DFT results

With GW (G0W0@PBE), we obtain for Al1 Ga2 N3 [#156] (+3% biaxial strain in the (0001) plane) a theoretical band gap of 3.1 eV. Experimentally, Al1 Ga2 N3 (alloy, P63mc) has a band gap of 4.09 eV (film, photoluminescence peak). With r2SCAN, of the electrons alone, at long wavelengths, we obtain for Br2 O6 V2 Zr1 [#164] a real part of the refractive index of 2.043 and a double refraction of 0.050. With PBE+D3(BJ), we obtain for a 2D sheet of Se1 Te1 Zr1 [#156] (3 layers) a cleavage energy of 0.5 J/m². Calculations on I1 Rb1 [#221] (on the lattice of CsI) with GW (G0W0@PBE) yield a theoretical E$_{g}$ (direct) of 5.291 eV. As measured, unstrained I1 Rb1 (rocksalt, Fm-3m) has a band gap of 6.1 eV.